DFT results

formula	space group	case	experimental value	theory	remark	result
trigonal CrFe3Sb4	P-3m1	-	-	r²SCAN	-	calculated band gap with spin-orbit coupling 0.00 eV
C13H22N2O2	P-1	-	-	HSE	-	calculated least direct gap 6.13 eV; calculated band gap with spin-orbit coupling 6.07 eV
monoclinic AsCl2Hg2	C2/m	-	-	r²SCAN+rVV10 shifted to the HSE06 gap	-	refractive index at 589 nm (nearly perpendicular to the bc plane) 2.55; refractive index at 589 nm (along b) 2.80; refractive index at 589 nm (at 10° from c) 2.82
tetragonal AlGe2LaPd	I-4m2	-	-	r²SCAN	-	mean interband ε2 from 800 to 2500 nm 28
monolayer arsenene on TaC(100)	-	-	-	r²SCAN+rVV10	-	unrelaxed work of separation 0.968 J/m²; spacing 2.763 Å; work function of the contact 3.667 eV
triclinic C8H10Br2N6Zn	P-1	-	-	r²SCAN+rVV10	-	hole mass (at 4° from [1−10]) 3.7 m_e; hole mass (at 9° from [110]) 9.0 m_e; hole mass (at 7° from c) 28 m_e
Pd13S3	Fd-3m	-	-	r²SCAN	-	plasma frequency 2.65 eV; rms Fermi velocity 2.42 ×10⁵ m/s; resistivity times mean free path 18.7 ×10⁻¹⁶ Ω m²
KLaGeS4	P21	holes	-	r²SCAN + SOC	-	Seebeck coefficient at 300 K (doping 1e+18 per cm³) 577 μV/K; Seebeck coefficient at 300 K (doping 1e+19 per cm³) 379 μV/K; Seebeck coefficient at 300 K (doping 1e+20 per cm³) 186 μV/K; Seebeck coefficient at 300 K (doping 1e+21 per cm³) 29 μV/K
trigonal Ge2S2Sb2Se2Te	P-3m1	-	-	HSE06+D3	-	calculated least direct gap 0.93 eV; density 5.80 g/cm³; energy above competing phases 91 meV/atom
Ni5Si3	P63/mcm	-	-	linear response in r²SCAN	-	electron-phonon coupling λ in r2SCAN, with any correction for spin-orbit coupling 0.31
orthorhombic Cu4Ge4Ti3	Immm	-	-	r²SCAN	-	Curie temperature 115 K; mean field temperature 143 K; Curie Weiss temperature 143 K; magnon bandwidth 259 meV
hexagonal ClLa2Os2	P6_3/mmc	-	-	r²SCAN+rVV10	-	wavelength (dip in reflectance) 470 nm; reflectance (dip in reflectance) 34 %
CaY6Te8	Fm-3m	-	-	r²SCAN+rVV10	-	elastic constant (C11) 145 GPa; elastic constant (C12) 14.3 GPa; elastic constant (C44) 20.4 GPa
tetragonal SnTe2	I4/mmm	-	-	rVV10	-	formation energy -0.12 eV per atom
C15H18ClNO2	P-1	-	-	r²SCAN+rVV10 shifted to the HSE06 gap	-	onset of direct absorption at 1 per μm 4.44 eV; calculated onset above band gap 0.01 eV; onset of direct absorption at 10 per μm 4.72 eV; direct absorption at 589 nm 0.00 per μm; efficiency of an ideal solar cell 0.5 μm thick by direct absorption 0.0 %
monoclinic B3O9RbZn4	P2/c	electron transport	-	HSE06 + SOC	-	Seebeck coefficient at 300 K (doping 1e+18 per cm³) -397 μV/K; Seebeck coefficient at 300 K (doping 1e+19 per cm³) -207 μV/K; Seebeck coefficient at 300 K (doping 1e+20 per cm³) -67 μV/K
RbBa3TaO6	R-3c	-	-	r²SCAN	-	electrons per atom (filled shells, O 2p) 5.2; band centre from the valence band top (filled shells, O 2p) -1.29 eV
rock-salt SnTe	Fm-3m	under uniaxial strain of -2.4% in the [001] direction	unstrained SnTe (Fm-3m): volume = 31.45 Å³/atom (diffraction)	GGA-PBEsol	-	volume 30.4 Å³ per atom
BeTe	F-43m	Te vacancy, in the growth that favours it most	-	r²SCAN with HSE06 band edges	further charges may be stable	formation energy with Fermi level in mid gap 3.76 eV
hexagonal C2MoY	P6_3/mmc	in the ScMoC2 lattice	-	HSE	-	calculated band gap 0.00 eV
tetragonal Bi2La2PSc2	I4/mmm	point defect Sb(Bi), 1 of 10 replaced	-	r²SCAN	-	density of states within about 0.4 eV of the Fermi level 0.860 states/eV per atom
orthorhombic B3NTi3	Cmcm	-	-	r²SCAN	-	plasma energy in r2SCAN 3.00 eV; resistivity at 300 K of a square wire 8 nm wide in r2SCAN 51.6 μΩ cm; phonon-limited resistivity at 77 K by Ziman's formula in r2SCAN 2.55 μΩ cm; Drude lifetime of the electrons at 300 K in r2SCAN 14.6 fs; rise of the phonon-limited resistivity with temperature at 300 K 0.455 % per K; ratio of the highest to the lowest resistivity by direction in r2SCAN 1.46
orpiment (As2S3)	-	-	-	r²SCAN+rVV10	-	vibrational free energy (50 K) 38 meV/atom; vibrational free energy (100 K) 34 meV/atom; vibrational free energy (200 K) 17 meV/atom; vibrational free energy (298 K) -11 meV/atom; vibrational free energy (600 K) -137 meV/atom; vibrational free energy (1000 K) -363 meV/atom
orthorhombic LiNb4O6	Pmmm	-	-	r²SCAN	-	bulk modulus 195 GPa